DFT results

## Ca2Ga3 in Cmcm, orthorhombic
r2SCAN results
shear modulus of elasticity: 17 GPa
E-modulus: 44 GPa

## Sc3Ir2Sn in P4/mmm, tetragonal
r2SCAN results
shear modulus of elasticity: 54.1 GPa
E-modulus: 140 GPa
lateral contraction ratio ν: 0.30
ρ_calc: 9.41 g/cm3
bulk modulus: 115 GPa
elastic anisotropy index Aᵁ: 0.57

## Ba2Mg3Pd2 in C2/m, monoclinic
r2SCAN results
shear modulus of elasticity: 17.3 GPa
E-modulus: 44.8 GPa
lateral contraction ratio ν: 0.29
ρ_calc: 4.86 g/cm3
bulk modulus: 35.3 GPa
elastic anisotropy index Aᵁ: 0.55

## V5Cr4Ru in P4/mmm, tetragonal, no spin
r2SCAN results
shear modulus of elasticity: 69.3 GPa
E-modulus: 190 GPa

## ordered ZnTe0.2Se0.8 in I-4m2, tetragonal
r2SCAN+rVV10 results
shear modulus of elasticity: 29 GPa
E-modulus: 75 GPa

## RbScO2 in R-3m, rhombohedral
r2SCAN results
shear modulus of elasticity: 65.2 GPa
E-modulus: 163 GPa
lateral contraction ratio ν: 0.25
ρ_calc: 4.60 g/cm3
bulk modulus: 106 GPa
elastic anisotropy index Aᵁ: 0.64

## Hg3ZrSe2Br6 in P21/c, monoclinic
r2SCAN+rVV10 results
shear modulus of elasticity: 10.4 GPa
E-modulus: 27.3 GPa
lateral contraction ratio ν: 0.31
ρ_calc: 6.20 g/cm3
bulk modulus: 23.1 GPa
elastic anisotropy index Aᵁ: 1.1
observed: Hg3ZrSe2Br6 (phase not stated): density = 6.16 g/cm³ (calculated from lattice parameters, X-ray density)

## Ag2HfIn in Fm-3m, cubic
r2SCAN results
shear modulus of elasticity: 27 GPa
E-modulus: 74 GPa

## Pd8Ga2Te in C2/m
r2SCAN results
shear modulus of elasticity: 31.8 GPa
E-modulus: 88.4 GPa
lateral contraction ratio ν: 0.39
ρ_calc: 10.7 g/cm3
bulk modulus: 125 GPa
elastic anisotropy index Aᵁ: 1.6

## NaMo2O2(PO4)(P2O7) in P21/c, monoclinic
r2SCAN+U results
shear modulus of elasticity: 35.8 GPa
E-modulus: 89.1 GPa
lateral contraction ratio ν: 0.24
ρ_calc: 3.43 g/cm3
bulk modulus: 54.3 GPa
elastic anisotropy index Aᵁ: 1.7

## HfBi2 in Pnnm, orthorhombic
r2SCAN+rVV10 results
shear modulus of elasticity: 43.1 GPa
E-modulus: 110 GPa
lateral contraction ratio ν: 0.27
ρ_calc: 12.5 g/cm3
bulk modulus: 79.3 GPa
elastic anisotropy index Aᵁ: 0.20

## BiAsSe3 in R3m, rhombohedral
r2SCAN+rVV10 results
shear modulus of elasticity: 20.1 GPa
E-modulus: 51.0 GPa
lateral contraction ratio ν: 0.27
ρ_calc: 6.66 g/cm3
bulk modulus: 32.9 GPa
elastic anisotropy index Aᵁ: 1.1

## Y2O3 in R-3c, rhombohedral
r2SCAN results
shear modulus of elasticity: 66.6 GPa
E-modulus: 174 GPa
lateral contraction ratio ν: 0.30
ρ_calc: 5.15 g/cm3
bulk modulus: 143 GPa
elastic anisotropy index Aᵁ: 0.20
observed: Y2O3 (Ia-3): shear modulus = 66.3 GPa (single crystal, 295 K, Brillouin spectroscopy), Poisson's ratio = 0.3, bulk modulus = 145 GPa; Y2O3 (cubic, Ia-3): Young's modulus = 179 GPa (ceramic), density = 5.03 g/cm³ (theoretical density)

## Nb2V in I4/mmm, tetragonal
r2SCAN results
shear modulus of elasticity: 32.7 GPa
E-modulus: 91.5 GPa
lateral contraction ratio ν: 0.40
ρ_calc: 7.83 g/cm3
bulk modulus: 153 GPa
elastic anisotropy index Aᵁ: 1.0

## Cs2US4 in I4/mmm
r2SCAN+rVV10 results
shear modulus of elasticity: 11.2 GPa
E-modulus: 30.2 GPa
lateral contraction ratio ν: 0.35
ρ_calc: 4.54 g/cm3
bulk modulus: 31.0 GPa
elastic anisotropy index Aᵁ: 14

## Rh4Cu3 in I4/mmm, tetragonal
r2SCAN results
shear modulus of elasticity: 92.3 GPa
E-modulus: 242 GPa
lateral contraction ratio ν: 0.31
ρ_calc: 11.1 g/cm3
bulk modulus: 213 GPa

## Zr7As8 in Fm-3m, cubic
r2SCAN+rVV10 results
shear modulus of elasticity: 67 GPa
E-modulus: 168 GPa

## Ti2MoFe6 in R-3m
r2SCAN results
shear modulus of elasticity: 93 GPa
E-modulus: 233 GPa

## Y5Cu in P4/mmm
r2SCAN results
shear modulus of elasticity: 24.7 GPa
E-modulus: 62.6 GPa
lateral contraction ratio ν: 0.27
ρ_calc: 4.80 g/cm3
bulk modulus: 44.4 GPa
elastic anisotropy index Aᵁ: 1.0

## La4Sb2AsS in P2/m, monoclinic
r2SCAN+rVV10 results
shear modulus of elasticity: 38.4 GPa
E-modulus: 96.6 GPa
lateral contraction ratio ν: 0.26
ρ_calc: 6.07 g/cm3
bulk modulus: 66.5 GPa
elastic anisotropy index Aᵁ: 1.3

## ScSe in P63/mmc, hexagonal
r2SCAN results
shear modulus of elasticity: 44.9 GPa
E-modulus: 114 GPa
lateral contraction ratio ν: 0.27
ρ_calc: 4.97 g/cm3
bulk modulus: 83.2 GPa
elastic anisotropy index Aᵁ: 0.05

## TiMnRuAl in F-43m
r2SCAN+rVV10 results
shear modulus of elasticity: 43 GPa
E-modulus: 119 GPa

## Mg2ZrIr3 in Cmmm, orthorhombic
r2SCAN results
shear modulus of elasticity: 89 GPa
E-modulus: 227 GPa

## Y3Cu2Zn7 in R-3m
r2SCAN results
shear modulus of elasticity: 41.1 GPa
E-modulus: 107 GPa
lateral contraction ratio ν: 0.29
ρ_calc: 6.82 g/cm3
bulk modulus: 86.5 GPa
elastic anisotropy index Aᵁ: 0.09

## CaMg11Ag in C2/m
r2SCAN results
shear modulus of elasticity: 24.5 GPa
E-modulus: 61.1 GPa
lateral contraction ratio ν: 0.24
ρ_calc: 2.27 g/cm3
bulk modulus: 39.9 GPa
elastic anisotropy index Aᵁ: 0.28

## BaMo2F8 in Immm, orthorhombic
r2SCAN+U results
shear modulus of elasticity: 24.9 GPa
E-modulus: 65.4 GPa
lateral contraction ratio ν: 0.31
ρ_calc: 4.95 g/cm3
bulk modulus: 49.9 GPa
elastic anisotropy index Aᵁ: 7.4

## BiTe2Br4 in P-1, triclinic
r2SCAN+rVV10 results
shear modulus of elasticity: 5.2 GPa
E-modulus: 14.1 GPa
lateral contraction ratio ν: 0.36
ρ_calc: 5.29 g/cm3
bulk modulus: 16.8 GPa
elastic anisotropy index Aᵁ: 1.3

## LaTeF in P-6m2, hexagonal
r2SCAN results
shear modulus of elasticity: 38.8 GPa
E-modulus: 99.0 GPa
lateral contraction ratio ν: 0.28
ρ_calc: 6.48 g/cm3
bulk modulus: 73.0 GPa
elastic anisotropy index Aᵁ: 0.12

## IrAl5 in I4/mcm, tetragonal
r2SCAN results
shear modulus of elasticity: 57 GPa
E-modulus: 147 GPa

## HfFeCoSi2 in I-4m2
r2SCAN results
shear modulus of elasticity: 118 GPa
E-modulus: 297 GPa
lateral contraction ratio ν: 0.26
ρ_calc: 8.79 g/cm3
bulk modulus: 206 GPa
elastic anisotropy index Aᵁ: 0.06

## Ca2NiAu3Al4 in P-4m2, tetragonal
r2SCAN results
shear modulus of elasticity: 25.1 GPa
E-modulus: 68.9 GPa
lateral contraction ratio ν: 0.37
ρ_calc: 7.23 g/cm3
bulk modulus: 89.1 GPa

## MnAl30GeO48 in P1, triclinic
r2SCAN results
shear modulus of elasticity: 156 GPa
E-modulus: 387 GPa